{"compound": "RbNaSiS3", "space_group": "P-1", "method": "r²SCAN+rVV10 shifted to the HSE06 gap", "direct optical absorption onset E_onset at 1 μm⁻¹ [eV]": 4.37, "theoretical energy difference ΔE (absorption onset minus band gap) [eV]": 0.21, "direct optical absorption onset E_onset at 10 μm⁻¹ [eV]": 5.05, "α_direct at λ = 589 nm [per μm]": 0.00, "photovoltaic efficiency limit of a 0.5 μm film from direct optical transitions [%]": 0.0}
{"compound": "V4O3F9", "space_group": "P1", "method": "r²SCAN+U", "electron effective mass along an axis tilted 3 degrees from [1−10] [m₀]": 4.7, "conduction-band effective mass along the [110] axis [m₀]": 21}
{"compound": "VSnSe4", "space_group": "C2/m", "system": "constrained to the VPtSe4 lattice", "method": "N12", "net magnetic moment μ [μB per atom]": 0.1}
{"compound": "La2Co3Si", "space_group": "R-3m", "method": "r2SCAN meta-GGA", "enthalpy of formation [eV per atom]": -0.1}
{"compound": "LiMnPa2Se6", "space_group": "R3", "method": "HSE06 hybrid DFT", "theoretical band gap [eV]": 2.0}
{"compound": "RbMnICl2", "space_group": "P21/m", "method": "r²SCAN+U+rVV10", "electron effective mass along b [m₀]": 4.6, "electron effective mass along an axis tilted 12 degrees from [10−1] [m₀]": 17, "electron effective mass along an axis tilted 4 degrees from [101] [m₀]": 25}
{"compound": "Hf4NbC4", "space_group": "I4/m", "method": "r2SCAN meta-GGA", "compression modulus [GPa]": 213}
{"compound": "PbCdF6", "space_group": "R-3", "method": "r2SCAN meta-GGA", "enthalpy of formation [eV per atom]": -2.2}
{"compound": "Mn2CoIn", "space_group": "F-43m", "system": "-1% biaxial strain in the (111) plane", "method": "r2SCAN meta-GGA", "remark": "not the ground state", "lowest optical-branch frequency at the BZ center (negative for an imaginary mode) [cm-1]": 141.6}
{"compound": "NbAu2 (0001) surface", "space_group": "P6/mmm", "system": "outermost layer a half-occupied layer of Nb, subsurface 2 Au", "method": "r2SCAN meta-GGA", "azimuthally averaged tensile surface stress [N/m]": 2.1}
{"compound": "TiBr2I2", "space_group": "Cmmm", "system": "+3.6% shear strain between [001] and [100]", "method": "r²SCAN+D3(BJ)", "m_h* (harmonic average over directions) [m₀]": 1.232, "ΔE vs. the undeformed cell [meV per atom]": 0.923, "shear stress [GPa]": 0.257}
{"compound": "Li2BaMg2Si2 (10-11) surface", "space_group": "R-3m", "system": "outermost layer Li, subsurface Si", "method": "r2SCAN meta-GGA", "azimuthally averaged tensile surface stress [N/m]": 0.8}
{"compound": "cubic CdS (110) covered by RbF (100)", "method": "r²SCAN+rVV10 with HSE06 band edges", "E_v(RbF) - E_v(CdS) [eV]": -2.75, "E_c(RbF) - E_c(CdS) [eV]": 2.88}
{"compound": "amorphous C65H22Si13 at 2.106 g/cm³", "method": "r²SCAN+rVV10", "remark": "a learned potential made the glass", "glass-limit thermal conductivity at 300 K from Cahill's formula [W m-1 K-1]": 1.7, "Cahill-Pohl lower limit to the thermal conductivity at high T [W m-1 K-1]": 2.6, "longitudinal sound velocity [km s⁻¹]": 9.61, "transverse sound velocity [km s⁻¹]": 5.54}
{"compound": "Ca2NiCuSn4", "space_group": "Amm2", "method": "r2SCAN meta-GGA", "lightness in the CIE L*a*b* color space": 74, "colour parameter a*": 1, "b* value": -1, "C* value in CIELAB color space": 1}
{"compound": "YCrOTe2", "space_group": "C2/m", "system": "at T = 600 K", "method": "r2SCAN meta-GGA", "median velocity of phonons carrying heat along the worst-conducting direction [km s⁻¹]": 1.1, "median lifetime of heat-carrying phonons along the direction of lowest thermal conductivity [ps]": 4.6}
{"compound": "PtSnS", "space_group": "Pca21", "system": "(010) surface, ending in S over Pt, from the bulk band edges", "method": "r2SCAN meta-GGA", "surface electron affinity [eV]": 5.1}
{"compound": "Pb2NH", "space_group": "P-3m1", "method": "vdW-DF2", "compression modulus [GPa]": 41}
{"compound": "InGa2AlO6", "space_group": "P-1", "method": "r2SCAN meta-GGA", "optical dielectric constant calculated with r2SCAN": 3.63}
{"compound": "ThFe2SiC", "space_group": "Cmcm", "method": "r2SCAN meta-GGA", "compression modulus [GPa]": 144}
{"compound": "NiPbO3", "space_group": "R-3", "method": "r2SCAN meta-GGA", "mean atomic volume [Å³ per atom]": 15}
{"compound": "Rb3Bi2NpS6", "space_group": "C2/m", "method": "r²SCAN+rVV10", "energy above the convex hull [meV per atom]": 0.0, "crystal binding energy relative to isolated atoms [eV per atom]": 3.85, "D_calc [g/cm3]": 5.36, "ΔE_f with SOC [eV per atom]": -1.192}
{"compound": "Mg2CdSe3", "space_group": "Cmc21", "method": "r2SCAN meta-GGA", "D_calc [g/cm3]": 4.06, "E_hull (compound itself excluded from the hull) [meV per atom]": 1, "crystal binding energy relative to isolated atoms [eV per atom]": 3.25}
{"compound": "Li2PdTeO6", "space_group": "R3", "system": "point defect Te_i[0], 40 atoms per supercell, pure elements as reference", "method": "GGA-PBEsol", "defect formation enthalpy ΔH_f [eV]": 1.9}
{"compound": "Zr2Ir (101) surface", "space_group": "I4/mcm", "system": "outermost layer Zr, subsurface Ir", "method": "r2SCAN meta-GGA", "azimuthally averaged tensile surface stress [N/m]": 2.0}
{"compound": "U3Ni4P4", "space_group": "Immm", "method": "r2SCAN meta-GGA", "magnitude of the U spin magnetic moment with spin-orbit coupling [μB]": 1.99}
{"compound": "AuGaS2", "space_group": "Fdd2", "method": "r2SCAN meta-GGA", "S 3p-band center vs. VBM (occupied states) [eV]": -3.15}
{"compound": "orthorhombic caesium lead bromide", "space_group": "Pnma", "method": "r²SCAN-L", "mean atomic volume [Å³ per atom]": 40, "measured": "volume = 39.83 Å³/atom (diffraction)"}
{"compound": "Sn3(PO4)F3", "space_group": "R3", "method": "GW (G0W0@r²SCAN)", "theoretical band gap [eV]": 6.2, "measured": "band gap = 4.31 eV (powder, 295 K, diffuse reflectance)"}
{"compound": "Cr2RhIr", "space_group": "Cmmm", "method": "r2SCAN meta-GGA", "reflectance (λ = 450 nm) [%]": 57, "reflectance (λ = 550 nm) [%]": 59, "reflectance (λ = 633 nm) [%]": 62, "reflectance (λ = 650 nm) [%]": 64}
{"compound": "LaCH", "space_group": "C2/m", "method": "r2SCAN meta-GGA", "lanthanum 5d density of states at the Fermi energy per eV per lanthanum atom": 0.55, "lanthanum 4f density of states at the Fermi energy per eV per lanthanum atom": 0.089, "carbon 2p density of states at the Fermi energy per eV per carbon atom": 0.22, "hydrogen 1s density of states at the Fermi energy per eV per hydrogen atom": 0.009}
{"compound": "Ni2Mn3O8", "space_group": "C2/m", "method": "HSE06, on the structure from r²SCAN+U", "ion-clamped dielectric constant from the HSE06 hybrid functional": 6.18}